Simulation summary

LaGa [Pm-3m] was studied in DFT (r2SCAN), where its plasma frequency equals 3.72 eV, its rms Fermi velocity equals 5.84 ×10⁵ m/s and its resistivity times mean free path equals 24.9 ×10⁻¹⁶ Ω m².
Ca4MnF10 [R-3m] was studied in r2SCAN+U, where its energy of formation equals -3.99 eV/atom.
Within r2SCAN+rVV10, rhombohedral CdCN₂(011̄2)/tetragonal GeO₂(110) is found to have a work of separation of 0.95 J/m², a shortest distance across of 2.04 Å and an interface dipole of -2.26 eV.
Within DFT (r2SCAN), IrY₅ [C2/m] is found to have an elastic constant (C46) of -5.7 GPa.
Cu₅Pd₃ [Cmmm] (+0.8% uniaxial deformation along [001]) was studied in hybrid DFT (HSE06), where its volume equals 13.2 Å³/atom.
Al₃GaIn₂Sb₆ [C222] was studied in DFT (r2SCAN), where its hole mass (harmonic mean over directions) equals 0.132 m_e.
Within DFT (r2SCAN), the 119Sn Mössbauer spectrum of SnIn₂La₂ [C2/m] is found to have an isomer shift against CaSnO3 or SnO2 (Sn) of 1.93 mm/s, a quadrupole splitting (Sn) of 0.21 mm/s, a field gradient Vzz (Sn) of -2.53 ×10²¹ V/m² and a field gradient's asymmetry (Sn) of 0.28.
Within HSE06 + spin-orbit coupling, electrons in ordered SrSe₀.₅S₀.₅ [P4/mmm] is found to have a Seebeck coefficient at 300 K (doping 1e+18 per cm³) of -489 μV/K, a Seebeck coefficient at 300 K (doping 1e+19 per cm³) of -294 μV/K, a Seebeck coefficient at 300 K (doping 1e+20 per cm³) of -120 μV/K and a Seebeck coefficient at 300 K (doping 1e+21 per cm³) of -30 μV/K.
Within r2SCAN+U, ZnNiRhO4 [Imma] is found to have a bulk modulus of 182 GPa.
TbLiTe₂ [P3̄m1] was studied in r2SCAN+rVV10 (remark: 4f levels left out), where its energy above hull equals 0.0 meV/atom, its density equals 6.17 g/cm³ and its formation energy with spin-orbit coupling equals -1.516 eV/atom.
Hf₂N₂S [P6₃/mmc] (300 K) was studied in DFT (r2SCAN), where its lattice thermal conductivity equals 19 W/(m K), its isotopically pure lattice thermal conductivity equals 19 W/(m K), its lattice thermal conductivity in 100 nm grains equals 11 W/(m K), its lattice thermal diffusivity equals 8.2 mm²/s, its isochoric heat capacity equals 2.28 MJ/(m³ K) and its heat capacity weighted anharmonic linewidth percent of frequency equals 0.73.
Within r2SCAN shifted to the HSE06 gap, Cs₂U₃O₁₄Te₂ [P1̄] is found to have a refractive index at 589 nm (at 7° from c) of 1.83, a refractive index at 589 nm (at 48° from b) of 1.87 and a refractive index at 589 nm (at 35° from a) of 1.92.
Within r2SCAN+rVV10 with dielectric-dependent hybrid r2SCAN band edges, a chalcopyrite CuInTe₂(110)/tetragonal InGaSb₂(112) [zincblende (110)] stack, fit 2 (remark: not checked against measurements) is found to have a valence offset (film less substrate) of -0.33 eV and a conduction offset (film less substrate) of 0.39 eV.
PdNi₂Mg₈ [C2/m] was studied in DFT (r2SCAN), where its unscreened plasma energy of free electrons equals 5.39 eV, its least unscreened plasma energy over polarisations equals 4.95 eV, its lowest plasmon equals 12.32 eV, its plasmonic quality −ε1/ε2 at 633 nm equals 0.39, its sunlight absorbed by an opaque piece equals 29 % and its daylight through a 10 nm film equals 19 %.
Mg₈B₅N₁₀I [Imma] was studied in DFT (r2SCAN), where its mean Bader charge (Mg) equals 1.72 e, its mean Bader charge (B) equals 2.20 e, its mean Bader charge (N) equals -2.39 e and its mean Bader charge (I) equals -0.84 e.
Within r2SCAN+U, maricite sodium iron phosphate is found to have a bulk over shear modulus of 2.03, a longitudinal sound speed of 6.50 km/s, a transverse sound speed of 3.55 km/s, a mean sound speed of 3.96 km/s, a Debye temperature of 528 K and a minimum lattice thermal conductivity of 1.5 W/(m K).
Within r2SCAN+rVV10, the 121Sb Mössbauer spectrum of Rb₄Sb₂S₅ [Cm] is found to have a mean isomer shift against InSb of -2.11 mm/s.
ordered RbYTe₀.₅Se₁.₅ [P3m1] was studied in r2SCAN+rVV10 shifted to the HSE06 gap, where its computed onset above band gap equals 0.92 eV, its onset of direct absorption at 10 per μm equals 3.10 eV, its direct absorption at 589 nm equals 0.00 per μm and its efficiency of an ideal solar cell 0.5 μm thick by direct absorption equals 3.5 %.
Ni₅La₂C₃ [P4/mbm] was studied in DFT (r2SCAN), where its volume equals 13.8 Å³/atom. Measurements on Ni5La2C3 (P4/mbm) find a volume of 13.98 Å³/atom (diffraction).
In₂Ca₂S₅ [P3̄m1] was studied in HSE06 + spin-orbit coupling, where its undoped Seebeck coefficient (900 K) equals -636 μV/K.
Within hybrid DFT (HSE06), GaAlBAs3 [Cm] is found to have a computed band gap of 1.31 eV.
Within r2SCAN+rVV10, GdHBrCl [P-3m1] is found to have an energy above hull of 0.0 meV/atom, a cohesive energy of 4.27 eV/atom and a density of 5.34 g/cm³.
Within DFT (r2SCAN), Al₃Rh₂Hf₃ [P6̄2m] is found to have an interband ε2 (3 eV) of 14 and an interband ε2 (5 eV) of 11.
Within DFT (r2SCAN), Mo₅Nb₇ [Cmmm] is found to have an electrons per atom (filled shells, Nb 4d) of 4.2, a band centre from the Fermi level (filled shells, Nb 4d) of -1.89 eV, an electrons per atom (filled shells, Mo 4d) of 5.2 and a band centre from the Fermi level (filled shells, Mo 4d) of -2.15 eV.